Calculated properties

When WNi<sub>6</sub>Sb (Pmm2, no. 25) is calculated with r2SCAN, the V/N is 12.0 Å^3/atom.

When BaNiPuS3 (Cmcm) is calculated with r2SCAN, the V/N is 22.9 Å^3/atom.

We ran r2SCAN on ZrCoSn (P-62m, no. 189) and found that its V/N is 17.6 Å^3/atom. Experiment gives it a volume of 17.48 Å³/atom (diffraction).

When Nb<sub>2</sub>CuCS<sub>2</sub> (P3m1, no. 156) (P = 5 GPa) is calculated with SevenNet-0 (machine-learned potential), the V/N is 14.4 Å^3/atom.

We ran r2SCAN on Y<sub>3</sub>FeInS<sub>7</sub> (P6<sub>3</sub>, no. 173) and found that its V/N is 20.9 Å^3/atom.

We ran SevenNet-l3i5 (machine-learned potential) on LaCo<sub>4</sub>Ga (Cmmm, no. 65) (remark: doubtful: it relaxed to a cell whose proportions differ from the given one's by over 8%) and found that its V/N is 14.9 Å^3/atom.

When Ba<sub>5</sub>Bi<sub>3</sub>O (I4/mcm, no. 140) is calculated with HSE06, the V/N is 39.0 Å^3/atom.

When ZrCuSiP (P4/nmm) is calculated with PBEsol, the V/N is 14.8 Å^3/atom.

When C<sub>17</sub>H<sub>13</sub>F<sub>4</sub>NO (P-1, no. 2) is calculated with r2SCAN+rVV10, the V/N is 9.2 Å^3/atom.

When La<sub>3</sub>ZrN<sub>4</sub> (P2/c, no. 13) is calculated with r2SCAN, the V/N is 16.6 Å^3/atom.

When WNi<sub>4</sub>Ir (F-43m, no. 216) is calculated with r2SCAN, the V/N is 11.7 Å^3/atom.

We ran r2SCAN on hcp Al (+0.8% strain applied along the [0001] axis) (remark: doubtful: the k-mesh, or the interpolation on it, may be too coarse) and found that its V/N is 16.1 Å^3/atom. As measured, unstrained Al (Fm-3m) has a volume of 16.60 Å³/atom (diffraction).

We ran r2SCAN+rVV10 on Ag<sub>2</sub>CuPdBr<sub>6</sub> (P1, no. 1) and found that its V/N is 25.7 Å^3/atom.

We ran r2SCAN on HfW2O6 (P21/c) and found that its V/N is 11.6 Å^3/atom.

When β-HgS (+1% equibiaxial strain in (001)) is calculated with Stillinger-Weber (force field), the V/N is 25.3 Å^3/atom. Experiment gives unstrained HgS (F-43m) a volume of 25.05 Å³/atom (diffraction).

We ran r2SCAN on PbHg<sub>3</sub>SSe<sub>3</sub> (P3m1, no. 156) and found that its V/N is 30.9 Å^3/atom.

When Al<sub>4</sub>PAsSb<sub>2</sub> (R3m, no. 160) is calculated with r2SCAN, the V/N is 25.4 Å^3/atom.

When CsTl<sub>2</sub>(CO<sub>3</sub>)<sub>2</sub> (P-1, no. 2) is calculated with r2SCAN, the V/N is 18.0 Å^3/atom.

We ran PBEsol on Ba<sub>2</sub>CaScTi<sub>2</sub>O<sub>9</sub> (P-3m1, no. 164) and found that its V/N is 12.7 Å^3/atom.

We ran r2SCAN on PtTlH4 (C2/c) and found that its V/N is 14.1 Å^3/atom.

When wurtzite-derived Mg<sub>2</sub>PN<sub>3</sub> is calculated with MS-B86bl, the V/N is 11.0 Å^3/atom. Experimentally, it has a volume of 10.87 Å³/atom (diffraction).

When Sr<sub>3</sub>Sc<sub>2</sub>Ir<sub>2</sub>O<sub>12</sub> (P4<sub>2</sub>/n, no. 86) is calculated with r2SCAN, the V/N is 13.2 Å^3/atom.

We ran r2SCAN+rVV10 on SrPb<sub>3</sub>Se<sub>4</sub> (Pm-3m, no. 221) and found that its V/N is 29.3 Å^3/atom.

We ran PBEsol on HfCaNa$_{2}$Te$_{4}$ (P2/m) (+2% biaxial strain in the (010) plane) and found that its V/N is 30.5 Å^3/atom.

We ran r2SCAN on Zr<sub>2</sub>NbGe<sub>2</sub> (P4/mbm, no. 127) and found that its V/N is 18.5 Å^3/atom.

We ran r2SCAN on Ag<sub>13</sub>Ga<sub>2</sub> (P-1, no. 2) and found that its V/N is 17.1 Å^3/atom.

We ran r2SCAN on Y<sub>3</sub>Ga<sub>3</sub>Si (Imm2, no. 44) and found that its V/N is 22.1 Å^3/atom.

We ran r2SCAN on Hf<sub>2</sub>Zr<sub>6</sub>ON (Fm-3m, no. 225) (-1% strain applied along the [110] axis) and found that its V/N is 18.6 Å^3/atom.

We ran PET-MAD-S 1.6 (machine-learned potential) on ZnP<sub>2</sub> (Pna2<sub>1</sub>, no. 33) and found that its V/N is 19.7 Å^3/atom. In experiments on ZnP2 (P41212), the volume is 19.99 Å³/atom (diffraction).

We ran LDA on CdY<sub>3</sub>N (Pm-3m, no. 221) and found that its V/N is 21.1 Å^3/atom.

When HgBr2·H2O (Cmc21) is calculated with r2SCAN+rVV10, the V/N is 23.0 Å^3/atom.

We ran LDA on GaAl<sub>2</sub>BN<sub>4</sub> (I-4, no. 82) (P = 8 GPa) and found that its V/N is 8.9 Å^3/atom.